Experiment gives unstrained LiNbO3 (R-3) a highest zone-centre phonon of 738 cm⁻¹ (powder, Raman scattering). According to PET-OMat-S (machine-learned potential), ilmenite-type LiNbO3 (space group R-3) (+3% shear strain between [1-100] and [11-20]) (remark: without LO-TO splitting) has a highest zone-center phonon frequency of 753 cm-1. At the TASK level, trigonal Ba5TaSb3O15 (space group P3m1) shows a theoretical smallest direct gap of 2.062 eV.